First-principles data

| Compound | Symmetry | Case | Functional | Remark | Result | experimental value |
|---|---|---|---|---|---|---|
| trigonal LiTlTcCl6 | P-31c | - | r2SCAN+rVV10 | - | phonon cutoff frequency 374 cm-1 | - |
| tetragonal Nb4W5Mo | P4/mmm | - | DFT (r2SCAN) | - | n(Nb 4d) per atom summed over filled states 4.3; E_F-referenced center of mass of the occupied Nb 4d partial DOS -2.21 eV; n(W 5d) per atom summed over filled states 4.9; E_F-referenced center of mass of the occupied W 5d partial DOS -2.19 eV; n(Mo 4d) per atom summed over filled states 5.2; E_F-referenced center of mass of the occupied Mo 4d partial DOS -2.70 eV | - |
| hexagonal ScTiIr | P-62m | - | DFT (r2SCAN) | - | magnetic moment per atom 0.00 μB per atom | - |
| Rb2Pb3Br8 | C2/m | - | r2SCAN shifted to the HSE06 gap + spin-orbit coupling | - | lowest photon energy with direct absorption coefficient α_dir ≥ 1 μm⁻¹ 3.52 eV; calculated E_onset − E_g 0.16 eV; lowest photon energy with direct absorption coefficient α_dir ≥ 10 μm⁻¹ 3.76 eV; α_dir(589 nm) 0.00 per μm; η_max of an ideal 0.5 μm thick solar cell (direct transitions only) 1.2 % | - |
| orthorhombic Ca3AlP3 | Pnma | Al-on-P antisite defect, 4c lattice site at (0.04, 0.25, 0.35) in reduced coordinates | hybrid DFT (HSE06) | - | ε(2+/+) − E_v 0.32 eV; E_c − ε(2+/+) 1.23 eV; ε(+/0) − E_v 0.55 eV; donor ionization energy (+/0) 1.01 eV; acceptor ionization energy (0/−) 0.95 eV; E_c − ε(0/−) 0.60 eV | - |
| monoclinic Ca2Pd6InB | C2/m | - | DFT (r2SCAN) | - | imaginary part of the interband dielectric function at 3 eV 8.0; imaginary part of the interband dielectric function at 5 eV 3.8 | - |
| monoclinic strontium dioxide | C2/c | H in an interstitial position | r2SCAN with HSE06 band edges | - | unpaired electron count at charge +1 0.00; unpaired electron count at charge 0 1; unpaired electron count at charge -1 0.00 | - |
| cubic BaTaF7 | Pa-3 | Y replacing Ba, 4b (0.5, 0.5, 0.5) | r2SCAN with HSE06 band edges | further charges may be stable | ε(+/0) − E_v 6.26 eV; donor ionization energy (+/0) 1.80 eV | - |
| Remeika phase Pr3Co4Sn13 | - | - | DFT (r2SCAN) | - | average Bader charge of Pr 1.44 e; average Bader charge of Co -0.54 e; average Bader charge of Sn -0.16 e | - |
| Tl2Pb7 | P-31m | - | DFT (r2SCAN) | - | n(Tl 6s) per atom summed over filled states 1.7; E_F-referenced center of mass of the occupied Tl 6s partial DOS -5.65 eV; n(Tl 6p) per atom summed over filled states 1.5; E_F-referenced center of mass of the occupied Tl 6p partial DOS -3.63 eV; n(Pb 6s) per atom summed over filled states 1.8; E_F-referenced center of mass of the occupied Pb 6s partial DOS -8.20 eV | - |
| tetragonal Ba2InO3F | P4/nmm | +2% equibiaxial strain in (001), other strain components zero | WC | - | calculated band gap 2.10 eV | unstrained Ba2InO3F (P4/nmm): band gap 4.28 eV (powder, diffuse reflectance) |
| orthorhombic LiYUSe4 | Imma | - | r2SCAN+rVV10 | - | formation energy relative to the convex hull 33 meV/atom; cohesive energy E_c 4.99 eV atom⁻¹; ρ 5.45 g cm⁻³; formation energy E_f calculated with spin–orbit coupling (SOC) -1.740 eV atom⁻¹ | - |
| monoclinic wolframite-type cupric tungstate | - | for T = 300 K | DFT (r2SCAN) | - | 50% thermal conductivity accumulation frequency 67 cm-1; 90% thermal conductivity accumulation frequency 285 cm-1 | - |
| ZrCr2MnO8 | Cm | on the lattice of TiCr2MnO8 | hybrid DFT (HSE06) | - | calculated band gap 1.60 eV | - |
| orthorhombic La2ZnSb | Amm2 | - | r2SCAN+rVV10 | - | enthalpy of formation -0.86 eV atom⁻¹ | - |
| rhombohedral Zr2InN | R-3m | (10-14)-oriented surface, Zr-terminated, with InN beneath | DFT (r2SCAN) | - | Δz of surface Zr (positive away from the slab center) -0.13 Å | - |
| Cu2CdSiTe3S | Cm | - | Boltzmann equation in r2SCAN | - | fraction of the phonon thermal conductivity carried by interband tunneling at 300 K (r2SCAN BTE) 2.09 %; lattice thermal conductivity anisotropy ratio κ_max/κ_min at 300 K (BTE, r2SCAN) 1.32; 300 K lattice thermal conductivity (LTC) in the lowest-κ direction from r2SCAN Boltzmann transport calculations 3.06 W/(m K); ⟨Γ/ω⟩ (phonon BTE, r2SCAN, 300 K) 2.20 %; average lattice thermal conductivity at 300 K (r2SCAN) 3.56 W/(m K) | - |
| orthorhombic indium(III) molybdate | - | Cl in an interstitial position | DFT (r2SCAN) | - | binding energy of a single interstitial Cl atom -0.93 eV; ΔV_rel(Cl_i) 6.8 Å³; change in total magnetization of the cell upon insertion of one Cl atom 1 μ_B | - |
| Y3Pt2Ga4 | C2/m | - | DFT (r2SCAN) | - | Pt–Ga nearest-neighbor distance 2.56 Å; Y–Pt nearest-neighbor distance 2.93 Å; Y–Ga nearest-neighbor distance 2.95 Å | - |
| CsDyZnTe3 | Cmcm | - | r2SCAN+rVV10 and r2SCAN | - | centre of the most intense infrared absorption band 105 cm-1; maximum IR mode intensity 239 km/mol; sum of infrared (IR) band intensities 796 km/mol; wavenumber of the highest-lying longitudinal polar phonon 197 cm-1 | - |
| Rb2Y2SnS6 | C2/m | - | r2SCAN+rVV10 | - | formation energy relative to the convex hull 25 meV/atom; cohesive energy E_c 4.64 eV atom⁻¹; ρ 3.53 g cm⁻³; formation energy E_f calculated with spin–orbit coupling (SOC) -1.703 eV atom⁻¹ | - |
| Ti4ON3 | Pm-3m | O 1s core level, reference: IrO2, in space group 136 | DFT (r2SCAN) | - | core-level binding energy referenced to the Fermi level 532.37 eV; binding energy shift ΔE_B 2.37 eV; initial-state core-level shift 1.80 eV; BE shift due to core-hole screening 0.56 eV | - |
| trigonal lithium strontium hexafluoroaluminate | P-31c | - | PBE+D3 | - | isotropic modulus of rigidity 30.8 GPa; polycrystalline Young's modulus E 79.2 GPa; Poisson coefficient ν in the isotropic approximation 0.287; c11 101 GPa; c12 38.1 GPa; c13 45.3 GPa | Young's modulus 109 GPa (trigonal, 300 K) |
| monoclinic C10H12IN3O6S | P21/m | - | r2SCAN+rVV10 | - | calculated E_g^dir 2.33 eV; calculated band gap in the presence of spin-orbit coupling 2.31 eV | - |
| rhombohedral Ba2Sr6Ca3 | R-3m | - | DFT (r2SCAN) | - | electric field gradient (EFG) V_zz at barium nuclei -4.14 ×10²¹ V/m²; electric field gradient asymmetry η at the barium nucleus 0.00; magnitude of e²qQ/h at the Ba site 23.6 MHz; highest Ba NQR frequency 11.8 MHz | - |
| monoclinic Zn3Ta2O8 | C2/c | electrons in the conduction band | HSE06 + spin-orbit coupling | - | max. power factor/τ (Seebeck magnitude ≥ 100 μV/K, T = 300 K) 3.9 ×10¹⁰ W/(m K² s) | - |
| tetragonal Ti2MoAl | P4/mmm | - | DFT (r2SCAN) | - | G 63.5 GPa; Young's modulus 166 GPa; Poisson ratio (ν) 0.31; ρ 5.66 g cm⁻³; bulk modulus −V(∂P/∂V) 144 GPa; universal anisotropy factor A_U 0.10 | - |
| cubic Fr3Pb4F12 | Im-3m | - | DFT (r2SCAN) | - | calculated band gap 0.00 eV | - |
| triclinic AgBi3O2(PO4)2 | P1 | Pb replacing Bi, on the 1a site, fractional coordinates 0.18, 0.59, 0.07 | r2SCAN with HSE06 band edges | further charges may be stable | zero-phonon energy for electron capture at a centre of charge 0 2.61 eV; Franck-Condon shift d_FC for capture of an electron by a center of charge 0 1.06 eV; average vibrational quantum for electron capture by a centre of charge 0 53 meV; classical barrier height E_b for radiationless electron capture at defect charge 0 0.57 eV; PL peak position for radiative electron capture by the 0 charge state 1.55 eV; PL FWHM (300 K, electron capture, initial charge 0) 0.63 eV | - |
| orthorhombic AuAsSe | Pca21 | for T = 600 K | r2SCAN+rVV10 | - | phonon thermal conductivity in the a direction inside one 100 nm grain 0.41 W/(m K); single-grain lattice thermal conductivity κ_l (b axis, 100 nm grain) 3.9 W/(m K); intragranular κ_lat along the c axis (grain size 100 nm) 3.2 W/(m K) | - |
| triclinic CuC6H8O4·2H2O | P-1 | - | r2SCAN+rVV10 | - | enthalpy of formation -0.65 eV atom⁻¹ | - |
| monoclinic Ba2Pt2Sn | C2/c | - | DFT (r2SCAN) | - | Ba 5d partial density of states at the Fermi level per eV per Ba atom 0.53; Pt 5d partial density of states at the Fermi level per eV per Pt atom 0.40; Sn 5s partial density of states at the Fermi level per eV per Sn atom 0.042; Sn 5p partial density of states at the Fermi level per eV per Sn atom 0.82 | - |